First-principles data

Within r2SCAN+rVV10, SrSbAs (Cmm2) is found to have a unscreened plasma energy of free electrons of 3.41 eV, a least unscreened plasma energy over polarisations of 1.19 eV, a lowest plasmon of 13.25 eV, a plasmonic quality −ε1/ε2 at 633 nm of 0.49 and a sunlight absorbed by an opaque piece of 49 %.

Within r2SCAN+SOC, orthorhombic Ta3N5 is found to have a undoped Seebeck coefficient (900 K) of -172 μV/K.

BaGa5Si3 (P21/m) (no spin) was studied in DFT (r2SCAN), where its formation energy equals -0.22 eV/atom.

Within r2SCAN+SOC, orthorhombic MgSrBaP2 (No. 36) is found to have a undoped Seebeck coefficient (900 K) of -364 μV/K.

Within r2SCAN+rVV10, monoclinic AgRbCsAs (No. 11) is found to have a quadrupole coupling size (Rb) of 7.40 MHz, a highest NQR line (Rb) of 3.86 MHz, a field gradient Vzz (Ag) of -21.2 ×10²¹ V/m², a field gradient's asymmetry (Ag) of 0.10, a field gradient Vzz (As) of -7.19 ×10²¹ V/m² and a field gradient's asymmetry (As) of 0.65.

tetragonal MnCuTe2 (No. 115) was studied in r2SCAN+rVV10, where its width of hyperbolic range equals 0.00 eV and its mean interband ε2 from 800 to 2500 nm equals 5.9.

Within DFT (r2SCAN), cubic CoBiSe (No. 198) is found to have a bulk over shear modulus of 1.42, a longitudinal sound speed of 4.42 km/s, a transverse sound speed of 2.66 km/s, a mean sound speed of 2.94 km/s, a Debye temperature of 327 K and a minimum lattice thermal conductivity of 0.75 W/(m K).

LiInS2 (Pna21) was studied in DFT-PBE, where its lattice constant a equals 6.986 Å, its lattice constant b equals 8.152 Å and its lattice constant c equals 6.580 Å. As measured, it has a = 6.887, b = 8.05, c = 6.474 Å (diffraction, on the paper's own axes).

Within r2SCAN+D3(BJ), trigonal AcF2I (No. 164) (-2.4% axial strain along [1-100] at fixed cross-section) is found to have a lowest optical phonon at the zone centre (negative if imaginary) of 35.11 cm⁻¹.

monoclinic Mg2Ge3O8 (No. 12) (temp. 300 K) was studied in DFT (r2SCAN), where its frequency below which heat is carried in 100 nm grains (50%) equals 107 cm-1 and its frequency below which heat is carried in 100 nm grains (90%) equals 284 cm-1.

Within hybrid DFT (HSE06), diffusion of zirconium-site silicon via zirconium vacancies in monoclinic ZrO2 (q = -4) is found to have a migration barrier (within the (0 1 -1) plane) of 4.60 eV and a top of the highest hop in which the guest moves of 4.30 eV.

tetragonal LaLiKTe4 (No. 129) was studied in r2SCAN+rVV10, where its field gradient's asymmetry (La) equals 0.00, its quadrupole coupling size (La) equals 4.51 MHz and its highest NQR line (La) equals 0.966 MHz.